{"compound": "Zn2Ga2Sn", "space_group": "I4/mmm", "method": "r2SCAN", "elastic constant C11 [GPa]": 90.8, "elastic constant C12 [GPa]": 50.9, "elastic constant C13 [GPa]": 43.8, "elastic constant C33 [GPa]": 121, "elastic constant C44 [GPa]": 14.8, "elastic constant C66 [GPa]": 12.8}
{"compound": "Rb2 Te6 U1 Y2", "space_group": "C2/m", "method": "r²SCAN+rVV10", "V/N [Å³ per atom]": 39.7}
{"compound": "Au1 Hg1 O2", "space_group": "P1̄", "method": "r2SCAN", "conduction-band density-of-states effective mass [m_e]": 0.91, "N_c at 300 K [cm^-3]": 2.2e+19, "energy difference between the first and second conduction bands [eV]": 1.54, "effective hole mass [m_e]": 1.1, "effective hole mass for density of states calculations [m_e]": 1.7, "effective DOS N_v (T = 300 K) [cm^-3]": 5.4e+19}
{"compound": "As4 Ba2 Sr1", "space_group": "Fdd2", "method": "r²SCAN+rVV10", "Pugh's ductility index (B/G)": 1.94, "longitudinal speed of sound [km s⁻¹]": 3.60, "transverse sound velocity [km s⁻¹]": 1.99, "average sound velocity [km s⁻¹]": 2.22, "characteristic Debye temperature Θ [K]": 209, "κ_ph,min [W/mK]": 0.42}
{"compound": "Al1 Ga1 In1 Sb3", "space_group": "Imm2", "method": "r²SCAN+rVV10", "gravimetric heat capacity at constant volume (298 K) [J g⁻¹ K⁻¹]": 0.245}
{"compound": "RaSiO3", "space_group": "P-1", "method": "r2SCAN", "high-frequency dielectric constant ε_∞ (r2SCAN)": 2.83}
{"compound": "MnCo4Al5", "space_group": "P4/mmm", "system": "(110) surface, 8.0 Å film", "method": "HISS", "electronic density of states near the Fermi level (within about 0.2 eV) [states/eV per atom]": 0.238, "spin polarisation near the Fermi level [%]": 24.26, "largest local magnetic moment (spin contribution) [μB]": 4.103}
{"compound": "K2 O8 Pd1 S2", "space_group": "P1̄", "method": "r2SCAN", "number of electrons in occupied 2p states per O atom": 4.9, "occupied O 2p band center relative to the valence band maximum [eV]": -3.70}
{"compound": "InPO₄(010) covered by AlInN₂(110) [wurtzite (10-10)]", "method": "r²SCAN+rVV10 with HSE06 band edges", "barrier height for holes going from AlInN₂ to InPO₄ [eV]": 0.418, "barrier height for electrons going from InPO₄ to AlInN₂ [eV]": -1.60}
{"compound": "Be1 I2", "space_group": "I4₁/acd", "method": "BEEF-vdW", "unit cell dimension a [Å]": 12.978, "length of lattice vector c [Å]": 21.245, "expt.": "a = 12.19, c = 21.325 Å (diffraction)"}
{"compound": "O8 Sc1 Si2 Ta1", "space_group": "I4̄m2", "method": "r2SCAN", "static k value": 13.2}
{"compound": "KNa2BiO4", "space_group": "I-42m", "method": "DD-RSH-CAM", "computed band gap [eV]": 4.88}
{"compound": "Ba1 Cu2 Ga1", "space_group": "Pmmn", "method": "r2SCAN", "number of electrons in occupied 5p states per Ba atom": 6.0, "normalized first moment of the occupied Ba 5p projected density of states about E_F [eV]": -14.10, "number of electrons in occupied 3d states per Cu atom": 9.8, "normalized first moment of the occupied Cu 3d projected density of states about E_F [eV]": -3.15, "number of electrons in occupied 4s states per Ga atom": 1.5, "normalized first moment of the occupied Ga 4s projected density of states about E_F [eV]": -6.54}
{"compound": "Ba1 Ca1 Cl8 Sr2", "space_group": "Pmmm", "method": "r²SCAN with spin–orbit coupling", "r2SCAN band gap with spin-orbit coupling [eV]": 5.72}
{"compound": "Nb5Ge3", "space_group": "I4/mcm", "method": "r2SCAN", "real part ε_1 of the complex permittivity for 633 nm light": 1.5, "ε″(633 nm)": 21}
{"compound": "monoclinic TaTe₂", "space_group": "C2/m", "method": "r²SCAN+rVV10", "energy per unit area required to peel a layer from the bulk [meV/Å²]": 27.2, "exfoliation energy excluding the vdW contribution [meV/Å²]": 8.6}